HSE run on KLi2CeCl6 (No. 146) finished: sizes of the largest moments within atomic spheres (Ce) = 0.98 μB
EAM (force field) run on Cu3CoPtNi (P4mm) (remark: doubtful: it relaxed to a cell whose proportions differ from the given one's by over 8%) finished: shear modulus (Hill average) = 57.59 GPa, Young's modulus (Hill average) = 153.8 GPa, elastic constant C11 = 255.3 GPa, elastic constant C12 = 82.13 GPa, elastic constant C13 = 132.6 GPa, elastic constant C33 = 195.4 GPa
r²SCAN run on Cs3LaIn2S6 (No. 8) (remark: doubtful) finished: hole mass (harmonic mean over directions) = 1.723 m_e
PET-OMat-S+D3(BJ) (machine-learned potential) run on Al3PAs2 (No. 25) finished: volume = 21.9 Å³/atom
GGA-PBEsol run on SrAg4Hg (No. 187) finished: volume = 21.5 Å³/atom
r2SCAN+SOC run on MgAgGaSe2S (P1) (remark: doubtful: it includes the strain energy of another functional's geometry) finished: formation energy = -0.87 eV/atom
GGA-PBEsol run on CsAcS2 (R3m) (remark: without LO-TO splitting) finished: highest zone-center phonon frequency = 229 cm-1
r2SCAN+rVV10 run on TaNb5Te12 (No. 12) finished: net magnetic moment = 0.00 μB/atom
r2SCAN with HSE06 band edges run on La3YO6 (No. 206), N_O defect finished: unpaired electrons (charge +3) = 0.00, unpaired electrons (charge +2) = 1, unpaired electrons (charge 0) = 1, unpaired electrons (charge -1) = 0.00
r²SCAN run on CuCdAlTe3 (No. 9) finished: formation energy = -0.46 eV/atom
r2SCAN+U+rVV10 run on Fe(CF3SO3)2·6H2O (P-1) finished: energy above hull = 122 meV/atom, density = 2.15 g/cm³
r²SCAN run on RbAmW2O8 (No. 15) finished: calculated least direct gap = 0.75 eV, calculated band gap with spin-orbit coupling = 0.41 eV
r²SCAN run on K2SrBe2Cl8 (No. 166) finished: energy above hull = 19 meV/atom, cohesive energy = 3.78 eV/atom, density = 2.43 g/cm³
r²SCAN run on IrPd4Pt4 (I4/mmm), 193Ir Mössbauer spectrum finished: isomer shift against Ir metal (Ir) = -0.44 mm/s
HSE run on 19H-SiC (P3m1) finished: calculated band gap = 2.87 eV; vs measured: SiC (4H, P63mc): band gap 3.2 eV (scanning tunnelling spectroscopy)
r2SCAN+rVV10 shifted to the HSE06 gap run on LiSnBr3 (Cmc21) finished: refractive index at long wavelengths = 2.05, electronic permittivity = 4.21, refractive index at 589 nm = 2.15, birefringence at long wavelengths = 0.070, birefringence at 589 nm = 0.080, Abbe number = 14